- cubic Rh$_3$Ge [Pm-3m]: r²SCAN+rVV10 density 11.54 g/cm3, cohesive energy of the solid 5.57 eV atom⁻¹, total DOS at the Fermi energy 1.162 per eV per atom
- 2H-MoS$_2$ [P6$_3$/mmc], Cl$_{\mathrm{S}}$–Nb$_{\mathrm{Mo}}$ complex: r²SCAN binding energy of the complex (isolated defects minus complex) for Cl$_{\mathrm{S}}^{+}$ + Nb$_{\mathrm{Mo}}^{-}$ ⇌ (Cl$_{\mathrm{S}}$–Nb$_{\mathrm{Mo}}$)$^{0}$ 0.68 eV, binding energy of the complex (isolated defects minus complex) for Cl$_{\mathrm{S}}^{0}$ + Nb$_{\mathrm{Mo}}^{-}$ ⇌ (Cl$_{\mathrm{S}}$–Nb$_{\mathrm{Mo}}$)$^{-}$ 0.25 eV
- HfSi2 on 4H-SiC(0001): r²SCAN with HSE06 band edges (remark: this method failed its lab check) Φ$_{Bn}$ 1.33 eV, Φ$_{Bp}$ 1.80 eV
- rhombohedral AsGa$_2$Al$_2$N$_5$ [R3m]: HSE06 ΔH$_f$ -0.47 eV atom⁻¹
- cubic HgZn$_3$Se$_4$ [P-43m]: HSE06 (remark: without LO-TO splitting) ω$_{max}$(Γ) 204 cm^-1
- monoclinic TiAu$_4$Zn [C2/m]: r²SCAN mean imaginary dielectric constant ε₂ due to interband transitions at wavelengths of 800 to 2500 nm 25
- tetragonal FePtPdCu [I-4m2]: PBEsol (remark: doubtful) MAE per atom (> 0 for easy axis) -0.078 meV/atom
- AgScCr2O8·2H2O [P-1]: r²SCAN + spin-orbit coupling (remark: The undoped crystal's own electrons and holes change the coefficient by 10 μV/K or more up to 10¹⁸ per cm³ at 900 K, and the second set's often at heavier doping and lower temperature too. Those values hang on the gap, and on giving electrons and holes the same relaxation time. r2SCAN usually makes a gap too narrow. HSE06 gives these bands a gap of 2.81 eV; The holes are so heavy that they may hop rather than move in bands, which the calculation assumes) intrinsic electrical conductivity divided by the relaxation time at 900 K 0.00025 ×10¹⁸ per Ω m s
- C13H9NOS [P21]: r²SCAN+rVV10 V/N 9.7 Å³ per atom
- coloradoite (HgTe): PBEsol aggregate shear modulus 14.2 GPa, aggregate Young's modulus 38.4 GPa, Poisson coefficient ν in the isotropic approximation 0.348, elastic stiffness c11 52.6 GPa, elastic stiffness c12 36.8 GPa, elastic stiffness c13 36.8 GPa; vs experimental value: shear modulus = 14.6 GPa (290 K, Hill average from single-crystal stiffnesses), Young's modulus = 39.4 GPa (290 K, Hill average from single-crystal stiffnesses), Poisson's ratio = 0.35 (290 K, Hill average from single-crystal stiffnesses), C11 = 54.8 GPa (zincblende, 290 K), C12 = 36.76 GPa (single crystal, 290 K, ultrasonic)
- tetragonal CsKS [P4$_2$/mmc]: PBEsol lowest optical phonon frequency at Γ (imaginary shown as negative) 47.27 cm^-1, average ε$_∞$ 3.454, static refractive index n(0) averaged over directions 1.858
- La2NTeF [#119]: r²SCAN largest electro-optic tensor element r$_{ij}$ 13.3 pm/V, maximum electro-optic figure of merit n³r 239 pm/V, largest electro-optic n³r normalised to the permittivity along the field 6.50 pm/V
- karrooite (MgTi2O5) [Cmcm]: r²SCAN+rVV10 ΔH$_f$ -3.32 eV atom⁻¹; vs experimental value: formation enthalpy = -3.251 eV/atom (298 K, solution calorimetry)
- rhombohedral Rb$_2$BaMo$_2$O$_8$ [R-3m]: GW (G0W0@r²SCAN) calculated smallest direct gap 7.48 eV, VBM quasiparticle weight Z 0.76, quasiparticle renormalization factor Z at the CBM 0.81, bandgap calculated with spin–orbit coupling (SOC) 7.37 eV, calculated minimum vertical band gap in the presence of SOC 7.47 eV; vs experimental value: optical gap = 4.4 eV (UV/Vis-NIR absorption edge)
- tetragonal Ta$_4$NbRu$_5$ [P4/mmm]: r²SCAN net spin moment μ$_S$ from a spin-orbit calculation 0.40 μB per formula unit
- rhombohedral Al$_2$B$_3$P$_4$As [R3m]: optB88-vdW calculated band gap 0.60 eV